Calculated properties

Formula; Symmetry; System; Functional; Remark; Result; experimental value
yttrium gold silicide Y2AuSi2; C2/m; -; r2SCAN meta-GGA; -; "elastic tensor component C44 67.1 GPa; elastic tensor component C55 49.5 GPa; elastic tensor component C66 67.1 GPa; elastic tensor component C15 -0.4 GPa; elastic tensor component C25 12.5 GPa; elastic tensor component C35 19.5 GPa"; -
intermetallic Er11Co4Al9; Cmmm; -; r2SCAN meta-GGA; -; "density ρ 7.76 g/cm^3; signed distance to the hull of all other phases (positive above) 11 meV atom⁻¹; density of states at the Fermi level 0.47 per eV per atom"; -
intermetallic RuAuAl2; P4/mmm; -; r2SCAN meta-GGA; -; "Al NQCC (absolute value) 1.11 MHz; highest Al NQR frequency 0.333 MHz"; -
Co2B; I4/mcm; -; r2SCAN+rVV10; -; cell volume per atom 9 Å³ per atom; volume = 8.85 Å³/atom (diffraction)
intermetallic CrCoPt2; P4/mmm; copper at the cobalt position, 1 in 8; SCAN+rVV10; doubtful: it includes the strain energy of another functional's geometry; substitutional energy -1.1 eV; -
orthorhombic Y3TaO7 (010)/kesterite-type Cu2ZnSnS4 (001); -; -; r2SCAN+rVV10; -; "work per unit area to separate the interface into two free surfaces 1.15 J m⁻²; shortest film–substrate distance 2.08 Å; interface dipole potential step ΔV -1.12 eV"; -
ThCr2Si2-type BaCo2As2; -; -; r2SCAN meta-GGA; -; bulk modulus B 71 GPa; -
CaIrBO5; P-1; -; r2SCAN meta-GGA; -; "largest sphere-integrated spin magnetic moment 0.56 Bohr magnetons; energy of the lowest competing magnetic order relative to the lowest altermagnetic order -9.8 meV per magnetic atom"; -
lithium lead plutonium sulfide Li2PbPuS4; P2/m; -; r2SCAN meta-GGA; -; "valence-band hole effective mass at an angle of 6° to the reciprocal axis c* 0.50 m0; effective mass of holes in the b direction 1.6 m0; m* of holes at 6° from the a-axis 3.7 m0"; -
Cu2 F5 N1 O1; Cc; -; r2SCAN+rVV10; -; "maximum local moment m_max 0.77 Bohr magnetons; saturation magnetic polarisation Js 0.00 T; energy of the lowest non-ferromagnetic order relative to the ferromagnetic state -7 meV per magnetic atom"; -
Ru2BC; P-6m2; 1 + 1 superlattice; MACE-MPA-0 (machine-learned potential); -; bulk modulus B 395 GPa; -
Ge1 S3 Si1; P21/c; fluorine at the sulfur position, site 4e at 0.05 0.66 0.9; r2SCAN+rVV10 with HSE06 band edges; further charges may be stable; "(+/−) CTL above the VBM 1.98 eV; (+/−) CTL below the CBM 0.92 eV"; -
bismuthyl iodate; Pca21; -; r2SCAN+rVV10; -; "pressure coefficient of the band gap dE_g/dP -44.9 meV/GPa; calculated dE_g/d ln V 3.03 eV; calculated volume deformation potential of the minimum direct band gap 3.02 eV; bulk modulus −V(∂P/∂V) 67.4 GPa"; -
Ge1 S1 Sc6 Te4; C2/m; -; r2SCAN meta-GGA; -; "D(E) averaged from about 0.4 eV below to about 0.4 eV above EF 0.544 states/eV per atom; Hill-averaged shear modulus GH 40.37 GPa; Hill-averaged Young's modulus 100.9 GPa; mixing energy relative to Sc6GeS5 and Sc6GeTe5 in the C2/m structure 32.74 meV atom⁻¹; Hill-averaged Poisson ratio 0.249; longitudinal wave velocity of the polycrystalline aggregate 4.824 km/s"; -
intermetallic Pt5Cu; P4/mmm; -; r2SCAN meta-GGA; -; cell volume per atom 15 Å³ per atom; -
Br2 Cl2 Cs2 Eu1; I4/mmm; -; r2SCAN+rVV10; -; "valence-band effective DOS at 300 K 1e+21 cm^-3; ΔE to next VB (same spin) 0.00 eV"; -
rubidium potassium protactinium bromide RbKPaBr6; P-31c; -; r2SCAN+rVV10; -; "electron DOS effective mass 24 m0; conduction-band effective DOS at 300 K 3e+21 cm^-3; energy distance to the next-lowest conduction band with the same spin orientation 0.00 eV; absolute energy difference between the majority- and minority-spin conduction band edges 0.40 eV; m*_DOS,h 22 m0; valence-band effective DOS at 300 K 2.6e+21 cm^-3"; -
Ag1 Cu1 In2 S8 Sn2; Imm2; electron transport; r2SCAN + spin-orbit coupling; The undoped crystal's own electrons and holes change the coefficient by 10 μV/K or more up to 10¹⁸ per cm³ at 900 K, and the second set's often at heavier doping and lower temperature too. Those values hang on the gap, and on giving electrons and holes the same relaxation time. r2SCAN usually makes a gap too narrow. HSE06 gives these bands a gap of 1.38 eV; "Seebeck coefficient at 600 K and a carrier concentration of 1e+18 cm⁻³ -419 μV/K; Seebeck coefficient at 600 K and a carrier concentration of 1e+19 cm⁻³ -242 μV/K; Seebeck coefficient at 600 K and a carrier concentration of 1e+20 cm⁻³ -140 μV/K"; -
As2 Co2 O5; P-1; -; HSE06 hybrid DFT; -; maximum absolute local magnetic moment on Co (atomic-sphere integration) 2.62 Bohr magnetons; -
Br1 Cu1 S3; Pmna; -; r2SCAN + spin-orbit coupling; -; "spin splitting ΔEVB 0.00 meV; valence-band linear Rashba/Dresselhaus spin-splitting coefficient 0.00 eV Å; conduction-electron spin splitting 0.00 meV; conduction-band spin-splitting coefficient α 0.00 eV Å"; -
platinum scandium oxide Pt2Sc2O7; Fd-3m; -; r2SCAN meta-GGA; -; "electron DOS effective mass 1.8 m0; conduction-band effective DOS at 300 K 6e+19 cm^-3; energy offset of the second conduction band from the first 0.00 eV; hole effective mass 1.9 m0; m*_DOS,h 5.8 m0; valence-band effective DOS at 300 K 3.5e+20 cm^-3"; -
cesium rubidium selenide CsRbSe; F-43m; -; DFT (PBEsol); -; "Hill-averaged Poisson ratio 0.324; longitudinal wave velocity of the polycrystalline aggregate 2.457 km/s; polycrystalline transverse sound velocity 1.254 km/s; Debye temperature from elastic wave velocities 117.8 K"; -
BaSrCa2Sb2O; I4mm; -; r2SCAN+rVV10; -; "rms vibrational amplitude of barium along a single axis at T = 0 K 0.039 Å; rms vibrational amplitude of strontium along a single axis at T = 0 K 0.045 Å; rms vibrational amplitude of calcium along a single axis at T = 0 K 0.051 Å; rms vibrational amplitude of antimony along a single axis at T = 0 K 0.039 Å; rms vibrational amplitude of oxygen along a single axis at T = 0 K 0.064 Å"; -
lithium hexahydridoplatinate(IV); Fm-3m; +1.2% biaxial strain in the (001) plane; optB88-vdW; -; "E(ε) − E(0) 0.536 meV atom⁻¹; average in-plane stress (tensile positive) 0.839 GPa"; -
eta carbide (Fe2C); -; -; r2SCAN meta-GGA; -; "absorption cross section per unit volume of a small sphere in water from 400 to 700 nm 13 μm²/μm³; absorption cross section per unit volume of a small sphere in water from 700 to 1350 nm 5.1 μm²/μm³"; -
zinc monosulfide; P3m1; sulfur-on-zinc antisite, site 1b at 1/3 2/3 0.13; r2SCAN with HSE06 band edges; -; emission FWHM at 300 K for hole capture in charge state -1 0.52 eV; -
(11-20) I1 O6 Pt1 Rb1 surface; P312; 7.8 Å film; HSE06 hybrid DFT; -; surface energy γ 1.1 J m⁻²; -
Sc2AgSn3; C2/c; -; r2SCAN meta-GGA; -; "real part ε1 of the complex permittivity for 633 nm light -3.0; imaginary part of the dielectric constant at a wavelength of 633 nm 27"; -
LaAsS; Pnma; electrons; r2SCAN + spin-orbit coupling; The undoped crystal's own electrons and holes change the coefficient by 10 μV/K or more up to 10¹⁸ per cm³ at 300 K, up to 10¹⁹ at 600 K and up to 10²⁰ at 900 K, and the second set's often at heavier doping and lower temperature too. Those values hang on the gap, and on giving electrons and holes the same relaxation time. r2SCAN usually makes a gap too narrow. HSE06 gives these bands a gap of 0.10 eV; peak relaxation-time-normalized power factor at 900 K with S at least 100 μV K⁻¹ in absolute value 34 ×10¹⁰ W/(m K² s); -
Al15 La3 O37 Si5; Cc; -; HSE06 hybrid DFT; -; calculated E_gap 6.1 eV; -
alpha-germanium(II) telluride; -; indium at the germanium position, in the growth that favours it most; r2SCAN+rVV10 with HSE06 band edges; further charges may be stable; energy of defect formation with the Fermi level at the gap centre 0.58 eV; -
Zr2NiIn; P4/mmm; -; HISS; doubtful; D(E) averaged from about 0.2 eV below to about 0.2 eV above EF 0.770 states/eV per atom; -